{"formula": "Ca2PI", "sg": "R-3m", "case": "at 300 K", "xc": "r²SCAN+rVV10", "phonon thermal conductivity (κph) [W/m·K]": 3.0, "phonon thermal conductivity of the isotopically pure crystal [W/m·K]": 3.0, "lattice thermal conductivity including grain-boundary scattering (100 nm grains) [W/m·K]": 2.3, "lattice thermal diffusivity αL [mm²/s]": 2.3, "ρc_v [MJ/(m³ K)]": 1.34, "anharmonic phonon line width in % of frequency (heat-capacity-weighted average)": 1.9}
{"formula": "Hf₃C₂O", "sg": "#12", "xc": "r²SCAN", "atomic volume [Å^3/atom]": 12}
{"formula": "La₂GaSi", "sg": "#11", "xc": "r²SCAN", "remark": "metallic, and in good metals electrons carry most of the heat", "K/μ": 1.52, "longitudinal sound velocity [km s⁻¹]": 4.42, "transverse speed of sound [km s⁻¹]": 2.62, "mean sound velocity vm [km s⁻¹]": 2.90, "Debye temperature θD [K]": 287, "minimum lattice thermal conductivity [W/m·K]": 0.60}
{"formula": "Ta₂Co", "sg": "#140", "xc": "r²SCAN+rVV10", "atomic volume [Å^3/atom]": 15, "measured": "volume = 15.49 Å³/atom (diffraction)"}
{"formula": "Cd2GeO4", "sg": "I-42m", "xc": "PBEsol", "atomic volume [Å^3/atom]": 16, "measured": "Cd2GeO4 (Pnma): volume = 13.54 Å³/atom (diffraction)"}
{"formula": "RhB", "sg": "#216", "xc": "r²SCAN+rVV10", "enthalpy of formation [eV/atom]": 0.0}
{"formula": "NaAg₄F₅", "sg": "#87", "xc": "r²SCAN", "occupation n_4d per Ag atom": 9.9, "occupied Ag 4d band centre relative to the VBM [eV]": -1.45, "occupation n_2p per F atom": 5.7, "occupied F 2p band centre relative to the VBM [eV]": -3.39}
{"formula": "Ta₂Al₃", "case": "slab model of the (100) surface, t ≈ 9 Å, outermost Al atoms replaced with Ru", "xc": "PBEsol", "near-Fermi-level density of states (DOS, window half-width ≈ 0.2 eV) [states/eV per atom]": 0.679}
{"formula": "AgIn₃P₂Se₂", "sg": "#115", "xc": "r²SCAN+rVV10 and r²SCAN", "remark": "signs depend on the cell's orientation", "piezoelectric strain tensor component d15 [pC/N]": 8.2, "piezoelectric strain tensor component d31 [pC/N]": 2.3}
{"formula": "Ba3Zn2Sn4", "sg": "C2/m", "xc": "r²SCAN", "density of states at the Fermi energy including spin-orbit interaction [per eV per atom]": 0.24}
{"formula": "H₄CoO₂F₂", "sg": "#12", "xc": "r²SCAN+SOC", "remark": "doubtful", "orientationally averaged effective hole mass (harmonic average) [m_0]": 6.777}
{"formula": "K₃AgF₆", "sg": "#14", "xc": "HSE06", "calculated smallest direct band-gap energy Eg,dir [eV]": 4.00}
{"formula": "ScNi₄Si(011) surface", "sg": "#66", "case": "NM calculation", "xc": "r²SCAN", "surface energy per unit area [J/m2]": 2.2}
{"formula": "C₂H₈Cl₆CuNZr", "sg": "#14", "xc": "r²SCAN+rVV10", "avg. Bader charge (N) [e]": -1.09, "avg. Bader charge (H) [e]": 0.18, "avg. Bader charge (Cu) [e]": 0.67, "avg. Bader charge (Zr) [e]": 2.40, "avg. Bader charge (C) [e]": 0.25, "avg. Bader charge (Cl) [e]": -0.65}
{"formula": "YSc₂CBi", "sg": "#10", "xc": "vdW-DF3-opt1", "near-Fermi-level density of states (DOS, window half-width ≈ 0.4 eV) [states/eV per atom]": 0.785}
{"formula": "TlCuO", "sg": "I-4m2", "xc": "r²SCAN", "calculated smallest direct band-gap energy Eg,dir [eV]": 1.03, "calculated SOC-corrected band gap [eV]": 0.71}